First-principles data

Task: estimate the r²SCAN result for rhombohedral Ru<sub>3</sub>Fe<sub>3</sub>V<sub>2</sub> [R3m].
Answer: energy above the convex hull 15 meV per atom, cohesive energy E<sub>c</sub> 5.46 eV atom⁻¹, Fermi-level density of states 0.22 per eV per atom, band-structure Sommerfeld coefficient γ<sub>band</sub> 4.16 mJ/(mol K²) and density 9.17 g/cc

Task: estimate the r²SCAN result for tetragonal Bi<sub>2</sub>Ni<sub>2</sub>La [P4/nmm].
Answer: energy above the convex hull 92 meV per atom, cohesive energy E<sub>c</sub> 3.99 eV atom⁻¹, Fermi-level density of states 0.46 per eV per atom, band-structure Sommerfeld coefficient γ<sub>band</sub> 5.45 mJ/(mol K²), density 10.17 g/cc and SOC-corrected formation energy -0.388 eV atom⁻¹

Task: estimate the r²SCAN result for trigonal Zr<sub>4</sub>CSb<sub>2</sub>P [P-3m1].
Answer: energy above the convex hull 75 meV per atom, cohesive energy E<sub>c</sub> 5.89 eV atom⁻¹, Fermi-level density of states 0.54 per eV per atom, band-structure Sommerfeld coefficient γ<sub>band</sub> 10.16 mJ/(mol K²), density 6.88 g/cc and SOC-corrected formation energy -1.030 eV atom⁻¹

Task: estimate the r²SCAN result for orthorhombic AuFe<sub>2</sub>Sc<sub>6</sub> [Immm].
Answer: energy above the convex hull 83 meV per atom, cohesive energy E<sub>c</sub> 4.31 eV atom⁻¹, Fermi-level density of states 0.75 per eV per atom, band-structure Sommerfeld coefficient γ<sub>band</sub> 15.84 mJ/(mol K²), density 5.34 g/cc and SOC-corrected formation energy -0.222 eV atom⁻¹

Q: What does r²SCAN give for orthorhombic Ca<sub>6</sub>Si<sub>2</sub>Sb [Immm]?
A: The energy above the convex hull is 89 meV per atom, the cohesive energy E<sub>c</sub> is 3.34 eV atom⁻¹, the Fermi-level density of states is 0.34 per eV per atom, the band-structure Sommerfeld coefficient γ<sub>band</sub> is 7.20 mJ/(mol K²), the density is 2.63 g/cc and the SOC-corrected formation energy is -0.628 eV atom⁻¹.

Q: What does r²SCAN give for rhombohedral InAg<sub>3</sub>Y<sub>4</sub> [R-3m]?
A: The energy above the convex hull is 7 meV per atom, the cohesive energy E<sub>c</sub> is 3.84 eV atom⁻¹, the Fermi-level density of states is 0.72 per eV per atom, the band-structure Sommerfeld coefficient γ<sub>band</sub> is 13.52 mJ/(mol K²) and the density is 6.70 g/cc.

Task: estimate the r²SCAN result for ScMgCu4In2 [P4/mmm].
Answer: energy above the convex hull 61 meV per atom, cohesive energy E<sub>c</sub> 3.47 eV atom⁻¹, Fermi-level density of states 0.28 per eV per atom, band-structure Sommerfeld coefficient γ<sub>band</sub> 5.28 mJ/(mol K²) and density 7.21 g/cc

Task: estimate the r²SCAN result for orthorhombic In<sub>6</sub>Cu<sub>6</sub>Sc [Immm].
Answer: energy above the convex hull 24 meV per atom, cohesive energy E<sub>c</sub> 3.37 eV atom⁻¹, Fermi-level density of states 0.26 per eV per atom, band-structure Sommerfeld coefficient γ<sub>band</sub> 7.9 mJ/(mol K²) and density 8.37 g/cc

Task: estimate the r²SCAN result for monoclinic AuLa<sub>4</sub>O<sub>7</sub> [C2/m].
Answer: energy above the convex hull 56 meV per atom, cohesive energy E<sub>c</sub> 6.35 eV atom⁻¹, Fermi-level density of states 0.04 per eV per atom, band-structure Sommerfeld coefficient γ<sub>band</sub> 1.1 mJ/(mol K²), density 7.53 g/cc and SOC-corrected formation energy -3.102 eV atom⁻¹

Task: estimate the r²SCAN result for monoclinic GaPt<sub>6</sub>Ba<sub>2</sub>Sb [C2/m].
Answer: energy above the convex hull 51 meV per atom, cohesive energy E<sub>c</sub> 5.11 eV atom⁻¹, Fermi-level density of states 0.31 per eV per atom, band-structure Sommerfeld coefficient γ<sub>band</sub> 7.4 mJ/(mol K²), density 11.8 g/cc and SOC-corrected formation energy -0.714 eV atom⁻¹

Q: What does r²SCAN give for orthorhombic Cr<sub>2</sub>B?
A: The energy above the convex hull is 58 meV per atom, the cohesive energy E<sub>c</sub> is 4.61 eV atom⁻¹, the Fermi-level density of states is 0.45 per eV per atom, the band-structure Sommerfeld coefficient γ<sub>band</sub> is 3.18 mJ/(mol K²) and the density is 6.74 g/cc.
In experiments on it, the Sommerfeld coefficient is 11.1 mJ/(mol K²) (from 2 to 10 K, from the heat capacity, on a polycrystal) and the density is 6.58 g/cm³ (orthorhombic).

Task: estimate the r²SCAN result for Sr3PdGe3 [C2/m].
Answer: energy above the convex hull 20 meV per atom, cohesive energy E<sub>c</sub> 3.75 eV atom⁻¹, Fermi-level density of states 0.38 per eV per atom, band-structure Sommerfeld coefficient γ<sub>band</sub> 6.30 mJ/(mol K²) and density 5.23 g/cc

Q: What does r2SCAN+rVV10 give for trigonal AuBiTe [P3m1]?
A: The energy above the convex hull is 43 meV per atom, the cohesive energy E<sub>c</sub> is 3.06 eV atom⁻¹, the Fermi-level density of states is 0.35 per eV per atom, the band-structure Sommerfeld coefficient γ<sub>band</sub> is 2.46 mJ/(mol K²), the density is 11.03 g/cc and the SOC-corrected formation energy is -0.082 eV atom⁻¹.

Task: estimate the r²SCAN result for tetragonal Al<sub>2</sub>InSc<sub>2</sub> [P4/mbm].
Answer: energy above the convex hull 110 meV per atom, cohesive energy E<sub>c</sub> 3.96 eV atom⁻¹, Fermi-level density of states 0.31 per eV per atom, band-structure Sommerfeld coefficient γ<sub>band</sub> 3.65 mJ/(mol K²) and density 4.25 g/cc

Task: estimate the r²SCAN result for CaZnAl2 [Cmcm].
Answer: energy above the convex hull 40 meV per atom, cohesive energy E<sub>c</sub> 2.99 eV atom⁻¹, Fermi-level density of states 0.30 per eV per atom, band-structure Sommerfeld coefficient γ<sub>band</sub> 2.80 mJ/(mol K²) and density 3.26 g/cc

Q: What does r²SCAN give for CrB-type ScSi [Cmcm]?
A: The energy above the convex hull is 0.0 meV per atom, the cohesive energy E<sub>c</sub> is 5.22 eV atom⁻¹, the Fermi-level density of states is 0.49 per eV per atom, the band-structure Sommerfeld coefficient γ<sub>band</sub> is 2.28 mJ/(mol K²) and the density is 3.35 g/cc.
In the lab, ScSi (Cmcm) shows a density of 3.363 g/cm³ (X-ray).